{"formula": "CeAl3 (P63/mmc, Z = 2, powder, X-ray diffraction)", "source": "measured", "cell volume": "171 Å³, or 21.37 Å³ per atom"}
{"formula": "CaCu5 (CaCu5 type, P6/mmm, Z = 1)", "source": "measured", "cell volume": "92.35 Å³, or 15.39 Å³ per atom"}